First-principles data

Crystal; Symmetry; System; Method; Remark; Result; experimental value
LiPO₃; Aem2; -; r2SCAN0; -; magnetic moment 0.00 μB per atom; -
PdMnP; P-62m; -; DFT (r2SCAN); -; "mass per unit volume 7.34 g cm⁻³; cohesive energy Ec 4.11 eV atom⁻¹; density of states at the Fermi level 0.30 per eV per atom"; -
RhAs2; P21/c; -; hybrid DFT (HSE06); -; calculated band gap Eg 0.73 eV; optical gap = 1.15 eV (300 K, direct)
Pt₉Pd₆P₂; R-3; -; DFT (r2SCAN); -; heat of formation -0.21 eV atom⁻¹; -
Ge₂W₅As₂Te₁₀; P3m1; -; r2SCAN+rVV10; -; average volume per atom 25.6 Å³ per atom; -
AcHfF7; P21/m; -; DFT (r2SCAN); -; average volume per atom 13.7 Å³ per atom; -
SrSb₂O₄; C2/c; -; hybrid DFT (HSE06); -; calculated band gap Eg 2.54 eV; -
HfBr3; P63/mcm; -; r2SCAN+rVV10; -; average volume per atom 29.9 Å³ per atom; -
Na3As-type Li₃P; -; +2% biaxial strain in the (11-20) plane; DFT (PBEsol); -; "ν_VRH 0.154; polycrystalline longitudinal elastic wave velocity vl 7.406 km/s; S-wave velocity of the polycrystalline material 4.737 km/s; elastic-constant Debye temperature TD 631.0 K"; -
Zn₄Ag₅Mg; C222₁; -; DFT (r2SCAN); -; calculated band gap Eg 0.00 eV; -
SbSCl; Pm; -; r2SCAN+D4; -; average volume per atom 28.9 Å³ per atom; -
TiZrHfN₃; P3m1; -; PET-MAD-S 1.6 (machine-learned potential); -; lowest ω_opt(Γ) (< 0 if imaginary) 115.3 cm-1; -
rock-salt NbC; -; +1.6% biaxial strain in the (111) plane, other dimensions held; PET-OMat-S (machine-learned potential); -; lowest ω_opt(Γ) (< 0 if imaginary) 450.9 cm-1; -
RuPo₂; P2₁/m; -; r2SCAN+rVV10; -; average volume per atom 26.8 Å³ per atom; -
beta-ThCl₄; -; -; r2SCAN+rVV10; -; "mass per unit volume 4.60 g cm⁻³; energy above the convex hull of competing phases 14 meV per atom; cohesive energy Ec 4.89 eV atom⁻¹"; density = 4.59 g/cm³ (tetragonal), cohesive energy = 4.75 eV per atom (heats of formation)
Co₂YB₂; C2/c; -; DFT (PBE); -; "mass per unit volume 6.38 g cm⁻³; energy above the convex hull of competing phases 50 meV per atom; cohesive energy Ec 5.87 eV atom⁻¹; density of states at the Fermi level 0.61 per eV per atom"; -
Fe₂CoS₆; P-1; -; r2SCAN+rVV10; -; heat of formation -0.53 eV atom⁻¹; -
AlIn₂Sb₃; P3m1; -; PET-OMAD-S (machine-learned potential); -; "C44 21.25 GPa; ν_VRH 0.276; Vickers hardness HV from an empirical formula 3.634 GPa; polycrystalline longitudinal elastic wave velocity vl 3.841 km/s; S-wave velocity of the polycrystalline material 2.137 km/s; elastic-constant Debye temperature TD 221.7 K"; -
Mg5HfAl2B4; P-6m2; -; DFT (PBEsol); -; "mass per unit volume 3.63 g cm⁻³; density of states at the Fermi level 0.31 per eV per atom"; -
Sr3Hg2Te2; R-3m; -; DFT (r2SCAN); -; "mass per unit volume 6.28 g cm⁻³; cohesive energy Ec 2.88 eV atom⁻¹; density of states at the Fermi level 0.382 per eV per atom"; -
CaTl₂O₄; Cmcm; -; hybrid DFT (HSE06); -; calculated band gap Eg 1.03 eV; -
TiLaO₃; R-3c; u: 6.0, double counting: following, kelvin: 600; PBEsol+DMFT at 600 K with U = 6 eV, paramagnetic; -; "gap in the paramagnetic DMFT spectral function 0.0 eV; m*/m_DFT from DMFT 3.4; DMFT Sommerfeld coefficient per mole of formula units 25.4 mJ/(mol K²); maximum persistent local magnetic moment along one axis in the paramagnetic state (DMFT) 0.7 μB; largest instantaneous local magnetic moment along one axis from DMFT 1.33 μB"; TiLaO3 (Pnma): band gap = 0.1 eV (300 K, optical conductivity)
Ta₂BaO₆; P-31m; -; DFT (r2SCAN); -; average volume per atom 15.7 Å³ per atom; -
LaCuZn; P-6m2; -; DFT (r2SCAN); -; "mass per unit volume 6.86 g cm⁻³; energy above the convex hull of competing phases 20 meV per atom; cohesive energy Ec 3.38 eV atom⁻¹; density of states at the Fermi level 0.78 per eV per atom"; -
Mn₃SrO₄; Pm-3n; -; r2SCAN+U; -; "mass per unit volume 5.00 g cm⁻³; energy above the convex hull of competing phases 229 meV per atom"; -
CdKAs; P4/nmm; -; DFT (r2SCAN); -; average volume per atom 27.6 Å³ per atom; -
BeZnTe2; P-4m2; -; r2SCAN+D4; doubtful: it includes the strain energy of another functional's geometry; energy relative to the composition-weighted average of ZnTe and BeTe in their F-43m forms 18.99 meV per atom; -
Al₄AgCu₃Sc₈; Pm-3m; -; LDA (VWN); -; calculated band gap Eg 0.00 eV; -
Ba2ZnCl6; P21/c; -; r2SCAN+U, scaled to measurement; -; photoluminescence (PL) emission energy of divalent manganese from r2SCAN with a Hubbard U correction 1.74 eV; -
NH3S2O6; P1; no spin; r2SCAN+D4; -; mass per unit volume 2.20 g cm⁻³; -
BiRhDy; Pnma; -; DFT (r2SCAN); 4f moments left out; magnetic moment 0.00 μB per atom; -
Si₂CGe(11-20) slab; R3m; 6.9 Å film; PET-OMat-S (machine-learned potential); -; surface energy σ 0.53 J/m²; -